Calculated properties

r2SCAN+rVV10 run on monoclinic C18H20N2 (space group #14) finished: ⟨V_Bader⟩(C) = 10.2 Å3, ⟨V_Bader⟩(H) = 6.3 Å3, ⟨V_Bader⟩(N) = 15.4 Å3
r²SCAN run on ScFe2 (space group Fd-3m) finished: real part of the relative permittivity at 633 nm = -3.7, dielectric loss factor ε″ at 633 nm wavelength = 28
r²SCAN run on GdCu5 (space group P6/mmm) finished: atomic volume = 14.7 A^3/atom; vs observed: volume 15.02 Å³/atom (diffraction)
rVV10 run on rock-salt NaCl (space group Fm-3m) (remark: without LO-TO splitting) finished: highest phonon wavenumber at q = 0 (without LO–TO splitting) = 176 1/cm; vs observed: NaCl (Fm-3m): highest zone-centre phonon 164 cm⁻¹ (film, far-infrared transmission)